DFT results

* In₃Sn₃RuSi₂AsO₈ (R3): r2SCANh calculated band gap 2.18 eV
* Hg2CdTe2S (Cmc21), at 300 K: r2SCAN+rVV10 cubic forces at classical thermal displacements percent of harmonic 26, four phonon percent of heat carrying phonons scattering 41, tunnelling percent of conductivity 21
* Ag₂Zn₂Al₃ (C2/m): r²SCAN plasma frequency 6.71 eV, rms Fermi velocity 10.4 ×10⁵ m/s, resistivity times mean free path 12.1 ×10⁻¹⁶ Ω m², lowest plasma frequency 5.27 eV, highest plasma frequency 7.34 eV, resistivity times mean free path along best axis 10.2 ×10⁻¹⁶ Ω m²
* YAgGa (C2/m): r²SCAN formation energy -0.54 eV per atom
* Sr₃Fe₂(SeO₃)₆ (R-3c): r2SCAN+U vibrational free energy (50 K) 64 meV/atom, vibrational free energy (100 K) 62 meV/atom, vibrational free energy (200 K) 50 meV/atom, vibrational free energy (298 K) 31 meV/atom, vibrational free energy (600 K) -65 meV/atom, vibrational free energy (1000 K) -247 meV/atom
* Sr₃Sb₂O₄Te₂ (R-3m): HSE06+D3(BJ) calculated smallest direct gap 2.306 eV, hole mass (harmonic mean over directions) 0.267 m_e
* Zr3Ni4Si4 (Immm): r²SCAN volume 14.2 Å³ per atom
* GdThTe₄ (Imm2): r2SCAN+rVV10 sizes of spin moments (with spin-orbit coupling, Gd) 7.06 μB
* NaOsF₆ (Fm-3m): HSE06 calculated band gap 3.65 eV
* CdHg₂Te₃ (P3m1), Hg-site Au (Au_Hg) (site 3 of 4), site fraction 1/12: LDA (remark: doubtful: it includes the strain energy of another functional's geometry) substitution energy 0.53 eV
* cobaltous carbonate (R-3c), (10-14) slab: r²SCAN surface energy 0.56 J/m²
* CoAu₂F₈ (P2₁/c): r2SCAN+U mean electron effective mass 2.00 electron masses
* Sn5C4Ge (I-4m2): PET-MAD-S 1.6 (machine-learned potential) lowest optical phonon at the zone centre (negative if imaginary) 52.70 cm⁻¹
* Li₆Sr₃Ta₂O₁₁ (Pmma): r²SCAN mean electron effective mass 1.40 electron masses
* Al₇BN₈ (Cm), Al-site P (P_Al), Wyckoff position 4b at (0.26, 0.25, 0.51), most favourable chemical potential limit for the defect: r2SCAN with HSE06 band edges (remark: further charges may be stable) formation energy with Fermi level in mid gap -0.29 eV
* HfTa₂Co₂CuInSn₂ (Imm2), (010) slab, nonmagnetic calculation: r²SCAN surface energy 2.19 J/m²
* Ni₅Pt₂Sb (Fmmm): r²SCAN resistivity times mean free path along worst axis 10.5 ×10⁻¹⁶ Ω m², spin polarisation of current 53 %
* AgCu₃Co₄O₁₂ (Im-3): r2SCAN+U field gradient Vzz (Co) -1.30 ×10²¹ V/m², field gradient's asymmetry (Co) 0.47, quadrupole coupling size (Co) 13.2 MHz, highest NQR line (Co) 2.76 MHz, field gradient Vzz (O) -10.9 ×10²¹ V/m², field gradient's asymmetry (O) 0.12
* C22H4F10N4O2 (P-1): r2SCAN+rVV10 electron density of states mass 3.1 m_e, effective density of conduction states at 300 K 1.4e+20 per cm³, distance to the next conduction band 0.60 eV, hole mass 1.7 m_e, hole density of states mass 3.5 m_e, effective density of valence states at 300 K 1.6e+20 per cm³
* RbGaPH (P3m1): WC calculated smallest direct gap 1.507 eV
* Nb2C (P-3m1): AM05 volume 13.8 Å³ per atom
* Cs₂LiNbS₄ (P-1): r2SCAN+rVV10 highest mode slope 7.3 cm-1/GPa, highest mode Gruneisen parameter 0.31, least Gruneisen parameter of modes from 50 cm-1 0.0, bulk modulus 20 GPa
* Y₆N₅F (C2/m): r²SCAN (remark: metallic, and in good metals electrons carry most of the heat) bulk over shear modulus 1.39, longitudinal sound speed 7.06 km/s, transverse sound speed 4.28 km/s, mean sound speed 4.73 km/s, Debye temperature 575 K, minimum lattice thermal conductivity 1.4 W/(m K)
* BiInCl₆ (C2): r2SCAN+rVV10 energy above hull 17 meV/atom, cohesive energy 2.96 eV/atom, density 3.88 g/cm³, formation energy with spin-orbit coupling -1.273 eV/atom
* YMoN3 (C2/c): Meep, on r2SCAN with the gap of HSE06 efficiency of a flat lens's zone at 633 nm 79 %
* Y2RuGa3 (P63/mmc): r²SCAN resistivity times mean free path along worst axis 34.8 ×10⁻¹⁶ Ω m²
* tricarbon disulfide (Cmce), C-site B (B_C): r2SCAN+rVV10, against HSE06's band edges defect's deepest level, from the nearer band edge 1.13 eV, defect's donor level, below the conduction-band bottom 2.10 eV, dopant acceptor level above the valence-band top 1.31 eV
* C4AF (Ima2): r2SCAN+U energy above hull 0.0 meV/atom, density 3.73 g/cm³ [experimental value: density = 3.74 g/cm³ (brownmillerite)]
* FeCo₃Au₃ (Cm): r²SCAN volume 14.2 Å³ per atom
* ordered SnTaTe₀.₂₅Se₀.₇₅ (I4mm): BEEF-vdW density of states within about 0.4 eV of the Fermi level 0.432 states/eV per atom
* cesium hexaiodozirconate (Fm-3m): HSE06 calculated least direct gap 2.63 eV, calculated band gap with spin-orbit coupling 2.41 eV, calculated least direct gap with spin-orbit coupling 2.41 eV
* CaTaN₂ (R-3m): HSE06 formation energy -1.26 eV per atom [experimental value: formation enthalpy = -1.668 eV/atom (powder, high-temperature oxide melt drop solution calorimetry)]